| Formula | Space group | System | Theory | Remark | Result | measured |
|---|---|---|---|---|---|---|
| Zn2InNO2 | Cmc21 | - | PBE0 | - | frequency of the lowest Γ-point optical mode (negative values denote imaginary frequencies) 94.24 cm-1 | - |
| scrutinyite (lead dioxide) | - | under +2.4% shear between [001] and [100] | PET-MAD-S 1.6 (machine-learned potential) | - | frequency of the lowest Γ-point optical mode (negative values denote imaginary frequencies) 83.59 cm-1 | - |
| tetragonal CrMn2V3 | P4/mmm, No. 123 | - | DFT (r2SCAN) | - | interband contribution to ε_2 at 3 eV 29; interband contribution to ε_2 at 5 eV 10 | - |
| ScZrNb4Cu3 | P4/nmm | - | PBEsol with the coupling to phonons | - | Sommerfeld coefficient 39.38 mJ/(mol K²) | - |
| CoTa2O6 | P42/mnm | - | MACE-MPA-0 (machine-learned potential) | - | volume 11.8 Å3/atom | volume 11.43 Å³/atom (diffraction) |
| tetragonal thulium pyrogermanate | - | - | DFT (r2SCAN) | 4f levels left out | computed direct gap E_g^dir 4.65 eV | - |
| monoclinic Ge5SeTe4 | C2/m, No. 12 | holes | HSE06 + spin-orbit coupling | - | Seebeck coefficient S at T = 600 K and doping concentration 1e+18 cm⁻³ 288 uV/K; Seebeck coefficient S at T = 600 K and doping concentration 1e+19 cm⁻³ 245 uV/K; Seebeck coefficient S at T = 600 K and doping concentration 1e+20 cm⁻³ 147 uV/K; Seebeck coefficient S at T = 600 K and doping concentration 1e+21 cm⁻³ 65 uV/K | - |
| monoclinic GeLi2PbS2Se2 | C2, No. 5 | - | DFT (r2SCAN) | - | heat of formation -0.90 eV per atom | - |